The ionization potential of lead is 7.42 eV.

Gallium has an ionization potential of 6.00 eV.

The ionization potential of Bk is 6.20 eV.

The measured ionization potential of cadmium is 8.99 eV.

The ionization potential of cerium is 5.54 eV.

What is the ionization potential of chromium? It is 6.77 eV.

For barium, the ionization potential is 5.21 eV.

Tables give the ionization potential of tantalum as 7.55 eV.

What is the ionization potential of technetium? It is 7.12 eV.

For helium, the ionization potential is 24.59 eV.